For bromine, the first electron affinity is 325 kJ/mol. The first electron affinity of krypton is not positive, as its atom forms no stable anion. What is the first electron affinity of rubidium? It is 47 kJ/mol. The first electron affinity of strontium is 5.0 kJ/mol. In the gas phase, yttrium has a first electron affinity of 30 kJ/mol as a free atom. The element zirconium has a first electron affinity of 42 kJ/mol.